Simulation summary

Within DFT-r2SCAN, RuLaAsO (space group P4/nmm, #129) (remark: metallic, and in good metals electrons carry most of the heat) is found to have an electronic thermal conductivity from the Wiedemann–Franz law at 300 K of 25 W m⁻¹ K⁻¹, a B/G of 2.07, a longitudinal sound velocity v<sub>L</sub> of 4.77 km/s, a transverse speed of sound of 2.59 km/s, a mean sound velocity v<sub>m</sub> of 2.89 km/s, a Debye temperature of 326 K and a κ<sub>ph</sub>,min of 0.80 W m⁻¹ K⁻¹. Measurements on RuLaAsO (P4/nmm) find a Debye temperature of 330 K (ZrCuSiAs type, tetragonal, ceramic, calorimetric, low-temperature heat capacity).
Within DFT-r2SCAN, Al<sub>9</sub>Y<sub>2</sub>Ca (space group R-3m, #166) (remark: metallic, and in good metals electrons carry most of the heat) is found to have an electronic thermal conductivity from the Wiedemann–Franz law at 300 K of 22 W m⁻¹ K⁻¹, a B/G of 2.14, a longitudinal sound velocity v<sub>L</sub> of 6.21 km/s, a transverse speed of sound of 3.33 km/s, a mean sound velocity v<sub>m</sub> of 3.72 km/s, a Debye temperature of 410 K and a κ<sub>ph</sub>,min of 0.98 W m⁻¹ K⁻¹.
Within r2SCAN+rVV10, Sn<sub>3</sub>Te (space group P4/mmm, #123) (remark: metallic, and in good metals electrons carry most of the heat) is found to have a PBEsol Wiedemann-Franz electronic thermal conductivity κ<sub>el</sub> at 300 K of 42 W m⁻¹ K⁻¹, a B/G of 1.76, a longitudinal sound velocity v<sub>L</sub> of 3.65 km/s, a transverse speed of sound of 2.08 km/s, a mean sound velocity v<sub>m</sub> of 2.31 km/s, a Debye temperature of 223 K and a κ<sub>ph</sub>,min of 0.46 W m⁻¹ K⁻¹.
Within DFT-r2SCAN, IrNi<sub>3</sub>Y<sub>2</sub> (space group R-3m, #166) (remark: metallic, and in good metals electrons carry most of the heat) is found to have an electronic thermal conductivity from the Wiedemann–Franz law at 300 K of 19 W m⁻¹ K⁻¹, a B/G of 2.83, a longitudinal sound velocity v<sub>L</sub> of 4.78 km/s, a transverse speed of sound of 2.34 km/s, a mean sound velocity v<sub>m</sub> of 2.63 km/s, a Debye temperature of 313 K and a κ<sub>ph</sub>,min of 0.84 W m⁻¹ K⁻¹.
Within DFT-r2SCAN, L10 PtFe (at 300 K) (remark: metallic, and in good metals electrons carry most of the heat; the lattice part leaves out scattering by electrons, so may be too high) is found to have a PBEsol Wiedemann-Franz electronic thermal conductivity κ<sub>el</sub> at 300 K of 190 W m⁻¹ K⁻¹, a lattice contribution to the thermal conductivity parallel to a of 9.8 W m⁻¹ K⁻¹, a lattice thermal conductivity along [010] of 9.8 W m⁻¹ K⁻¹ and a lattice part of the thermal conductivity along c of 6.2 W m⁻¹ K⁻¹.
Al<sub>3</sub>Ga<sub>2</sub>IrSc<sub>3</sub> (space group P-62m, #189) was studied in DFT-r2SCAN (remark: metallic, and in good metals electrons carry most of the heat), where its electronic thermal conductivity from the Wiedemann–Franz law at 300 K equals 27 W m⁻¹ K⁻¹, its B/G equals 1.40, its longitudinal sound velocity v<sub>L</sub> equals 6.12 km/s, its transverse speed of sound equals 3.70 km/s, its mean sound velocity v<sub>m</sub> equals 4.09 km/s, its Debye temperature equals 469 K and its κ<sub>ph</sub>,min equals 1.1 W m⁻¹ K⁻¹.
ZrNiCuAl (space group F-43m) was studied in DFT-r2SCAN (remark: metallic, and in good metals electrons carry most of the heat), where its electronic thermal conductivity from the Wiedemann–Franz law at 300 K equals 18 W m⁻¹ K⁻¹, its B/G equals 2.76, its longitudinal sound velocity v<sub>L</sub> equals 5.74 km/s, its transverse speed of sound equals 2.84 km/s, its mean sound velocity v<sub>m</sub> equals 3.19 km/s, its Debye temperature equals 389 K and its κ<sub>ph</sub>,min equals 1.1 W m⁻¹ K⁻¹.
ZnAuCuNi (space group Pmmm, #47) was studied in DFT-r2SCAN (remark: metallic, and in good metals electrons carry most of the heat), where its electronic thermal conductivity from the Wiedemann–Franz law at 300 K equals 140 W m⁻¹ K⁻¹, its B/G equals 2.62, its longitudinal sound velocity v<sub>L</sub> equals 4.53 km/s, its transverse speed of sound equals 2.28 km/s, its mean sound velocity v<sub>m</sub> equals 2.56 km/s, its Debye temperature equals 323 K and its κ<sub>ph</sub>,min equals 0.91 W m⁻¹ K⁻¹.
InAg<sub>2</sub>Dy (space group Fm-3m, #225) was studied in DFT-r2SCAN (remark: metallic, and in good metals electrons carry most of the heat), where its electronic thermal conductivity from the Wiedemann–Franz law at 300 K equals 36 W m⁻¹ K⁻¹, its B/G equals 3.13, its longitudinal sound velocity v<sub>L</sub> equals 3.57 km/s, its transverse speed of sound equals 1.69 km/s, its mean sound velocity v<sub>m</sub> equals 1.90 km/s, its Debye temperature equals 206 K and its κ<sub>ph</sub>,min equals 0.51 W m⁻¹ K⁻¹.
AlRu<sub>2</sub>Sc<sub>3</sub> (space group P4/mmm, #123) was studied in DFT-r2SCAN (remark: metallic, and in good metals electrons carry most of the heat), where its electronic thermal conductivity from the Wiedemann–Franz law at 300 K equals 72 W m⁻¹ K⁻¹, its B/G equals 1.99, its longitudinal sound velocity v<sub>L</sub> equals 5.86 km/s, its transverse speed of sound equals 3.22 km/s, its mean sound velocity v<sub>m</sub> equals 3.59 km/s, its Debye temperature equals 412 K and its κ<sub>ph</sub>,min equals 1.0 W m⁻¹ K⁻¹.
Within DFT-r2SCAN, GaPtZr (space group P-62c, #190) (remark: metallic, and in good metals electrons carry most of the heat) is found to have an electronic thermal conductivity from the Wiedemann–Franz law at 300 K of 4.1 W m⁻¹ K⁻¹, a B/G of 2.09, a longitudinal sound velocity v<sub>L</sub> of 4.98 km/s, a transverse speed of sound of 2.69 km/s, a mean sound velocity v<sub>m</sub> of 3.00 km/s, a Debye temperature of 344 K and a κ<sub>ph</sub>,min of 0.85 W m⁻¹ K⁻¹.
CuNiCa (space group Imma, #74) was studied in DFT-r2SCAN (remark: metallic, and in good metals electrons carry most of the heat), where its electronic thermal conductivity from the Wiedemann–Franz law at 300 K equals 49 W m⁻¹ K⁻¹, its B/G equals 2.38, its longitudinal sound velocity v<sub>L</sub> equals 4.91 km/s, its transverse speed of sound equals 2.55 km/s, its mean sound velocity v<sub>m</sub> equals 2.85 km/s, its Debye temperature equals 338 K and its κ<sub>ph</sub>,min equals 0.88 W m⁻¹ K⁻¹.
ordered V<sub>2</sub>Ga<sub>0.5</sub>Al<sub>0.5</sub>N (space group P-6m2, #187) was studied in DFT-r2SCAN (remark: metallic, and in good metals electrons carry most of the heat), where its electronic thermal conductivity from the Wiedemann–Franz law at 300 K equals 25 W m⁻¹ K⁻¹, its B/G equals 1.30, its longitudinal sound velocity v<sub>L</sub> equals 7.48 km/s, its transverse speed of sound equals 4.61 km/s, its mean sound velocity v<sub>m</sub> equals 5.08 km/s, its Debye temperature equals 668 K and its κ<sub>ph</sub>,min equals 1.8 W m⁻¹ K⁻¹.
Within DFT-r2SCAN, Ti2AlC MAX phase (space group P63/mmc) (at 300 K) (remark: metallic, and in good metals electrons carry most of the heat; the lattice part leaves out scattering by electrons, so may be too high) is found to have an electronic thermal conductivity from the Wiedemann–Franz law at 300 K of 65 W m⁻¹ K⁻¹, a lattice contribution to the thermal conductivity parallel to a of 35 W m⁻¹ K⁻¹, a lattice thermal conductivity along [010] of 35 W m⁻¹ K⁻¹ and a lattice part of the thermal conductivity along c of 19 W m⁻¹ K⁻¹. As measured, it has a thermal conductivity of 12.5 W/(m K) (298 K, lattice part) and a thermal conductivity of 33 W/(m K) (298 K).
Within DFT-r2SCAN, Zn<sub>2</sub>Pd<sub>5</sub>Mg (space group I4/mmm, #139) (remark: metallic, and in good metals electrons carry most of the heat) is found to have an electronic thermal conductivity from the Wiedemann–Franz law at 300 K of 99 W m⁻¹ K⁻¹, a B/G of 2.75, a longitudinal sound velocity v<sub>L</sub> of 4.76 km/s, a transverse speed of sound of 2.36 km/s, a mean sound velocity v<sub>m</sub> of 2.64 km/s, a Debye temperature of 322 K and a κ<sub>ph</sub>,min of 0.88 W m⁻¹ K⁻¹.
WSi (space group P2<sub>1</sub>3, #198) was studied in DFT-r2SCAN (remark: metallic, and in good metals electrons carry most of the heat), where its electronic thermal conductivity from the Wiedemann–Franz law at 300 K equals 8.9 W m⁻¹ K⁻¹, its B/G equals 1.75, its longitudinal sound velocity v<sub>L</sub> equals 5.98 km/s, its transverse speed of sound equals 3.41 km/s, its mean sound velocity v<sub>m</sub> equals 3.79 km/s, its Debye temperature equals 464 K and its κ<sub>ph</sub>,min equals 1.2 W m⁻¹ K⁻¹.